{"compound": "InCrTe2", "space_group": "R-3m", "method": "DFT-HSE06", "theoretical band gap [eV]": 0.00}
{"compound": "Li3NpS4", "space_group": "Pmmm", "method": "DFT (LDA)", "magnetic moment [μB per atom]": 0.25}
{"compound": "GdMnCl6", "space_group": "C2", "method": "r2SCAN+U+rVV10", "energy above hull [meV/atom]": 59, "density [g/cm³]": 3.34}
{"compound": "BaRhIrSn2", "space_group": "P4/nmm", "method": "DFT-r2SCAN", "remark": "metallic, and in good metals electrons carry most of the heat", "bulk over shear modulus": 3.94, "longitudinal sound speed [km/s]": 3.73, "transverse sound speed [km/s]": 1.62, "mean sound speed [km/s]": 1.83, "Debye temperature [K]": 191, "minimum lattice thermal conductivity [W/(m K)]": 0.48}
{"compound": "Mg4ZrN4", "space_group": "P-1", "system": "Al on Zr's site, in the growth that favours it most", "method": "r2SCAN with HSE06 band edges", "formation energy with Fermi level at valence band top (charge +2) [eV]": 0.54, "formation energy with Fermi level at valence band top (charge 0) [eV]": 1.07, "formation energy with Fermi level at valence band top (charge -1) [eV]": 1.87}
{"compound": "Mg2Al", "space_group": "P-62m", "method": "DFT-r2SCAN", "colour CIELAB (L*)": 94, "colour CIELAB (a*)": 0.00, "colour CIELAB (b*)": -1, "colour CIELAB (C*)": 1}
{"compound": "Ca5(PO4)3", "space_group": "P63/m", "method": "DFT-r2SCAN", "shear modulus [GPa]": 40, "Young's modulus [GPa]": 101}
{"compound": "Mg2LaScMn4Al2", "space_group": "C222", "method": "DFT (LDA)", "density of states within about 0.4 eV of the Fermi level [states/eV per atom]": 0.921, "spin polarisation near the Fermi level [%]": 4.54, "largest spin moment on one atom [μB]": 1.445}
{"compound": "Na2ScCrF8", "space_group": "Cmmm", "method": "r2SCAN+U", "volume [Å³ per atom]": 13.1}
{"compound": "C16H20O", "space_group": "P21", "method": "r2SCAN+rVV10", "electron density of states mass [m_e]": 4.2, "effective density of conduction states at 300 K [per cm³]": 2.2e+20, "distance to the next conduction band [eV]": 0.01, "hole mass [m_e]": 2.9, "hole density of states mass [m_e]": 7.6, "effective density of valence states at 300 K [per cm³]": 5.2e+20}
{"compound": "Fe5Co5Al6Si4", "space_group": "I-4", "method": "DFT-PBEsol", "shear modulus [GPa]": 147, "Young's modulus [GPa]": 363}
{"compound": "RbCd(NO2)3", "space_group": "R3", "method": "DFT-r2SCAN", "mean on site force constant (Rb) [N/m]": 26, "mean on site force constant (Cd) [N/m]": 111, "mean on site force constant (N) [N/m]": 653, "mean on site force constant (O) [N/m]": 360}
{"compound": "C9H14ClNO4S2", "space_group": "P-1", "method": "r2SCAN+rVV10", "bulk over shear modulus": 1.70, "longitudinal sound speed [km/s]": 3.74, "transverse sound speed [km/s]": 2.14, "mean sound speed [km/s]": 2.38, "Debye temperature [K]": 334, "minimum lattice thermal conductivity [W/(m K)]": 0.99}
{"compound": "MgRuF6", "space_group": "R-3", "method": "DFT-r2SCAN", "highest phonon frequency [cm-1]": 692, "highest longitudinal phonon frequency at gamma [cm-1]": 692, "mean phonon frequency [cm-1]": 310, "Debye temperature of the mean phonon frequency [K]": 595, "widest phonon gap [cm-1]": 88, "zero point energy [meV/atom]": 57.6}
{"compound": "LiClO4 (lithium perchlorate)", "space_group": "Pnma", "method": "rVV10", "volume [Å³ per atom]": 11.8, "experimental value": "volume 11.91 Å³/atom (173 K, diffraction)"}
{"compound": "C6H2Br2N2O", "space_group": "P2_12_12_1", "method": "PET-OMat-S+D3(BJ) (machine-learned potential)", "remark": "doubtful: it relaxed to a cell whose proportions differ from the given one's by over 8%", "lowest optical phonon at the zone centre (negative if imaginary) [cm⁻¹]": 14.92}